Simulation summary

Formula, Symmetry, Theory, Spin magnetisation [T], experiment
Sc2CoRh, P4/mmm, r²SCAN + spin-orbit coupling, 0.05, -
Ti2MnPt3, P4/mmm, r²SCAN + spin-orbit coupling, 0.17, -
VFeCo2, P4/mmm, r²SCAN + spin-orbit coupling, 0.74, -
Pd5Cu, C2/m, r²SCAN + spin-orbit coupling, 0.21, -
Mg2MnRh9, P4/mmm, r²SCAN + spin-orbit coupling, 0.24, -
Co4Ga, I4/m, r²SCAN + spin-orbit coupling, 1.37, -
Zr3Mn2In3, P-62m, r²SCAN + spin-orbit coupling, 0.31, -
FePt, I41/amd, r²SCAN + spin-orbit coupling, 1.51, FePt (P4/mmm): saturation magnetisation = 1.382 T (bulk)
Y2Co5Ni5, Pmmm, r²SCAN + spin-orbit coupling, 0.73, -
C15 YFe2, Fd-3m, r²SCAN + spin-orbit coupling, 0.86, "saturation moment per atom = 0.967 μB (cubic, magnetization)"
CeFe9Si4, I4/mcm, r²SCAN + spin-orbit coupling, 1.27, "net moment = 0.407 μB/atom (with an Fe₃Si impurity's share subtracted, at 10 K, by magnetometry in 7 T)"
V2Mn2Ga, I4mm, r²SCAN + spin-orbit coupling, 0.18, -